Calculated properties

Calculations on V₇CrB₈P₄ (P-6m2, hexagonal) with DFT (r2SCAN) yield an electron-phonon resistivity at 300 K of 20 micro-ohm cm.

With DFT-PBEsol, we obtain for Li2MgPb (F-43m) an electron-phonon resistivity at 300 K of 47 micro-ohm cm.

With DFT (r2SCAN), we obtain for MoP (P-6m2, hexagonal) (pressurized to 8 GPa) an electron-phonon resistivity at 300 K of 10 micro-ohm cm.

Calculations on AlB2-type ScB₂ with DFT-PBEsol yield an electron-phonon resistivity at 300 K of 8 micro-ohm cm. When it is measured, the resistivity is 55 μΩ cm (293 K, approximate, read from a figure).

Calculations on B2 CoAl (Pm-3m) with DFT (r2SCAN) yield an electron-phonon resistivity at 300 K of 3 micro-ohm cm. In the lab, CoAl (Pm-3m) shows a resistivity of 16.6 μΩ cm.

With DFT-PBEsol, we obtain for Ru3Pt (P-6m2) an electron-phonon resistivity at 300 K of 10 micro-ohm cm.

Calculations on Al (Fm-3m) with DFT-PBEsol yield an electron-phonon resistivity at 300 K of 2 micro-ohm cm. In the lab, Al (Fm-3m) shows a resistivity of 2.65 μΩ cm (polycrystal, 293 K, handbook value).

Calculations on CuAl₂ (Fm-3m, cubic) (lattice fixed to that of AuAl₂) with DFT-PBEsol yield an electron-phonon resistivity at 300 K of 6 micro-ohm cm. As measured, unstrained CuAl2 (I4/mcm) has a resistivity of 6 μΩ cm.

With DFT-PBEsol, we obtain for rock-salt ZrN (Fm-3m) (at 4 GPa) an electron-phonon resistivity at 300 K of 11 micro-ohm cm. Experimentally, ZrN (cubic (A1), Fm-3m) at ambient pressure has a resistivity of 13.6 μΩ cm.

With DFT (r2SCAN), we obtain for CsCl-type MgSc an electron-phonon resistivity at 300 K of 22 micro-ohm cm.

With DFT (r2SCAN), we obtain for γ-TiAl (P4/mmm) (+3% biaxial strain in the (001) plane) an electron-phonon resistivity at 300 K of 20 micro-ohm cm. When unstrained TiAl (phase not stated) is measured, the resistivity is 48.5 μΩ cm (fused sample).

With DFT (r2SCAN), we obtain for ScNb₂C₂P (P6₃/mmc, hexagonal) an electron-phonon resistivity at 300 K of 28 micro-ohm cm.

With DFT-PBEsol, we obtain for HfAl₃ (I4/mmm, tetragonal) (lattice fixed to that of TiAl₃) an electron-phonon resistivity at 300 K of 8 micro-ohm cm.

Calculations on BaAl₄ (I4/mmm, tetragonal) with DFT-PBEsol (remark: doubtful: the k-mesh, or the interpolation on it, may be too coarse) yield an electron-phonon resistivity at 300 K of 24 micro-ohm cm.

Calculations on rutile-type IrO₂ (pressurized to 3 GPa) with DFT-PBEsol yield an electron-phonon resistivity at 300 K of 8 micro-ohm cm. In the lab, IrO2 (P42/mnm) at ambient pressure shows a resistivity of 50 μΩ cm (300 K).

With DFT (r2SCAN), we obtain for LaZn₅ (P6/mmm, hexagonal) an electron-phonon resistivity at 300 K of 31 micro-ohm cm.

Calculations on ZrTaNb₂N₄ (P-6m2, hexagonal) with DFT-PBEsol yield an electron-phonon resistivity at 300 K of 24 micro-ohm cm.

Calculations on RbSrAu2Sb2 (P-3m1) with DFT (r2SCAN) yield an electron-phonon resistivity at 300 K of 21 micro-ohm cm.

Calculations on CsAuSi (Immm, orthorhombic) with DFT (r2SCAN) yield an electron-phonon resistivity at 300 K of 51 micro-ohm cm.

With DFT-PBEsol, we obtain for CsCl-type ScCd an electron-phonon resistivity at 300 K of 22 micro-ohm cm.

Calculations on TiTaRe2 (P4mm) with DFT (r2SCAN) yield an electron-phonon resistivity at 300 K of 10 micro-ohm cm.

With DFT-PBEsol, we obtain for NbSiAs (P4/nmm, tetragonal) ((001) biaxial strain, ε = -2%) (remark: doubtful) an electron-phonon resistivity at 300 K of 31 micro-ohm cm. As measured, unstrained NbSiAs (P4/nmm) has a resistivity of 410 μΩ cm (300 K).

With DFT-PBEsol, we obtain for RuMo (R-3m, rhombohedral) an electron-phonon resistivity at 300 K of 15 micro-ohm cm.

Calculations on B2 RuGa (Pm-3m) with DFT (r2SCAN) yield an electron-phonon resistivity at 300 K of 11 micro-ohm cm.

With DFT (r2SCAN), we obtain for breithauptite (NiSb) an electron-phonon resistivity at 300 K of 8 micro-ohm cm.

With DFT (r2SCAN), we obtain for hcp Re (P63/mmc) (+2.4% biaxial strain in the (0001) plane) an electron-phonon resistivity at 300 K of 27 micro-ohm cm. As measured, unstrained Re (hcp, P63/mmc) has a resistivity of 19.3 μΩ cm (293 K).

With DFT (r2SCAN), we obtain for TaP (P-6m2, hexagonal) (remark: doubtful) an electron-phonon resistivity at 300 K of 20 micro-ohm cm. In the lab, TaP (I41md) shows a resistivity of 77.98 μΩ cm (single crystal, in the basal plane, 300 K, dc transport in a PPMS).

With DFT (r2SCAN), we obtain for ScAlB₄ (P6/mmm, hexagonal) an electron-phonon resistivity at 300 K of 8 micro-ohm cm.

Calculations on B1 HfC ((001) biaxial strain, ε = +1%) with DFT (r2SCAN) yield an electron-phonon resistivity at 300 K of 14 micro-ohm cm. Measurements on unstrained HfC (cubic (A1), Fm-3m) find a resistivity of 37 μΩ cm.

Calculations on KNi₃HgS₂ (R-3m, rhombohedral) with DFT-PBEsol yield an electron-phonon resistivity at 300 K of 9 micro-ohm cm.

Calculations on rock-salt TaC (Fm-3m, cubic) (pressurized to 12 GPa) with DFT-PBEsol yield an electron-phonon resistivity at 300 K of 13 micro-ohm cm. Experimentally, TaC (fcc, Fm-3m) at ambient pressure has a resistivity of 30 μΩ cm (293 K).

With DFT-PBEsol, we obtain for B2 ScRu an electron-phonon resistivity at 300 K of 8 micro-ohm cm.